DFT results

CoNi3Si8 (Cmmm) | PET-OMat-S (machine-learned potential) | volume per atom: 13.1 Å³/atom
CsAs4N3O6 (P6/mmm) | r2SCAN+rVV10 | volume per atom: 17.0 Å³/atom
Fe4Ta3Ti2Sr2Sb5S2 (I-4m2) | r²SCAN | volume per atom: 20.1 Å³/atom
V2MgS4 (Fd-3m), parallel spin configuration | DFT-LDA | volume per atom: 18.1 Å³/atom
BiLa4Te3 (R-3m) | r2SCAN+rVV10 | volume per atom: 34.4 Å³/atom
Hf3Si2 (P4/mbm), +1% biaxial strain in the (001) plane | PET-OMat-S (machine-learned potential) | volume per atom: 18.3 Å³/atom
AlCu (Cm) | r²SCAN | volume per atom: 13.2 Å³/atom; vs measured: AlCu (C2/m): volume 14.03 Å³/atom (diffraction)
GaInCs2S4 (Fddd) | r2SCAN+rVV10 | volume per atom: 31.9 Å³/atom
ZrNpLiSe4 (Imma) | r2SCAN+rVV10 | volume per atom: 26.8 Å³/atom
Sr4Mg5La (P4/mmm) | PET-OMat-S (machine-learned potential) | volume per atom: 35.3 Å³/atom
Ti2O (Pnnm) | GGA-PBEsol | volume per atom: 11.8 Å³/atom
Hf2Zr2Se7Te (Cm), +1% uniaxial strain along [001] | rVV10 | volume per atom: 26.8 Å³/atom